Within r²SCAN, the cesium rubidium niobium nitride CsRbNb2N4 (space group No. 61) is found to have an energy of formation of -1.0 eV per atom. The (001) surface of Ta7Nb2Bi (space group C2/m) was studied in r²SCAN+rVV10, where its surface energy equals 0.5 J/m². AlGa2P2N (space group No. 8) was studied in PET-OMat-S+D3(BJ) (machine-learned potential), where its shear modulus (Hill average) equals 59.92 GPa, its Young's modulus (Hill average) equals 149.8 GPa, its Poisson's ratio (Hill average) equals 0.250, its Vickers hardness (empirical estimate) equals 9.048 GPa, its longitudinal speed of sound in a polycrystal equals 6.706 km/s and its transverse speed of sound in a polycrystal equals 3.870 km/s. gold (space group No. 225) (P = 4 GPa) was studied in GGA-PBEsol, where its lattice constant a equals 4.052 Å, its density equals 19.66 g/cm³, its mean distance to the nearest neighbour equals 2.865 Å, its shortest distance from Au to its first shell of neighbours equals 2.865 Å, its longest distance from Au to its first shell of neighbours equals 2.865 Å and its change in volume equals -2.139 %. Experiment gives Au (fcc, Fm-3m) at ambient pressure a = 4.078 Å (298 K) and a density of 19.29 g/cm³ (293 K). Within PET-OMAD-S (machine-learned potential), O3-RhNaO2 is found to have a bulk modulus of 124 GPa. Within HSE06, Th2CS2 (space group No. 164) is found to have a calculated band gap of 1.3 eV. rock salt calcium sulfide (space group No. 225) was studied in r²SCAN, where its mean electron mass equals 0.43 electron masses. NaYF4 (space group I41/amd) was studied in HSE06, where its net moment equals 0.0 μB per atom. Zn2GaCr3Se8 (space group R-3m) was studied in r²SCAN, where its largest atomic moment equals 2.90 μB, its magnetisation equals 0.00 T and its lead of parallel spins over the best other order equals -11 meV per magnetic atom. Within HSE06, Ga4As2Se3 (space group Imm2) is found to have a calculated least direct gap of 1.43 eV, a density of 5.00 g/cm³ and an energy above competing phases of 6 meV/atom. Within GGA-PBEsol, platinum(II) sulfide (space group No. 131) (biaxially strained by -1% in the (001) plane) is found to have an elastic constant C33 of 340.7 GPa, an elastic constant C44 of 29.96 GPa, an energy relative to the unstrained cell of 2.103 meV/atom, a mean in-plane stress, positive in tension of -1.564 GPa, a Poisson's ratio (Hill average) of 0.399 and a longitudinal speed of sound in a polycrystal of 4.372 km/s. Ca6Rh (space group P-3m1) was studied in r²SCAN+rVV10, where its density equals 2.17 g/cm³ and its cohesive energy equals 2.75 eV/atom. WSSe (space group No. 8) (biaxially strained by +1.6% in the (100) plane, cell otherwise fixed) was studied in PBE+D3(BJ), where its calculated band gap equals 0.7 eV. Experimentally, WSSe (P3m1) has an optical gap of 1.84 eV (film, 1 layer, photoluminescence band centre). CaAuCd (space group Pnma) was studied in r²SCAN, where its energy of formation equals -0.7 eV per atom. the potassium sodium zinc arsenide KNaZn2As2 (space group No. 164) was studied in r²SCAN, where its volume equals 24 Å³ per atom. Within r²SCAN, D019 Fe3Ge is found to have a density of 8.13 g/cm³, an energy above competing phases of 37 meV/atom, a cohesive energy of 4.51 eV/atom and a states at Fermi level of 0.53 per eV per atom. Heusler Ni2MnSb (space group Fm-3m) was studied in r²SCAN, where its largest atomic moment equals 3.86 μB, its magnetisation equals 0.92 T and its size of the spin polarisation at Fermi level equals 20 %. Measurements on it find a saturation moment per atom of 0.8175 μB (low-temperature magnetization). the potassium strontium thorium oxide K2Sr2ThO5 (space group No. 12) was studied in r²SCAN, where its mean linear thermal expansion at 300 K in the full quasi-harmonic approximation by r2SCAN equals 14.7 10⁻⁶/K, its share of the other modes' expansion at 300 K that stiffening modes cancel, by r2SCAN equals 0.0 % and its mismatch with 17 × 10⁻⁶/K of the mean linear thermal expansion at 300 K by r2SCAN equals 3.5 10⁻⁶/K. titanium(III) oxychloride (space group No. 59) (u: 6.0, double counting: following, kelvin: 600) was studied in PBEsol+DMFT at 600 K with U = 6 eV, where its magnetic ions' share of the states at the poorer edge of the gap by DMFT, taken as 0 if there is no gap or a wide band sets it equals 91 %. Within PET-MAD-S 1.6 (machine-learned potential), HfAl2 intermetallic (space group No. 191) is found to have an elastic constant C44 of 88.78 GPa, a Poisson's ratio (Hill average) of 0.251, a longitudinal speed of sound in a polycrystal of 5.365 km/s, a transverse speed of sound in a polycrystal of 3.094 km/s and an elastic Debye temperature of 394.4 K. Within GGA-PBEsol, HfTi3C4 (space group Pm-3m) is found to have a longitudinal speed of sound in a polycrystal of 8.385 km/s, a transverse speed of sound in a polycrystal of 5.100 km/s and an elastic Debye temperature of 764.7 K. Within r²SCAN, thorium digermanide (space group No. 63) is found to have a volume of 24 Å³ per atom. the lanthanum magnesium nickel oxide La2MgNiO6 (space group No. 148) was studied in PBE+U, where its density equals 6.46 g/cm³. Within optB88-vdW, rhombohedral KNbO3 (space group R3m) (at 4 GPa) is found to have a mean electron mass of 0.61 electron masses.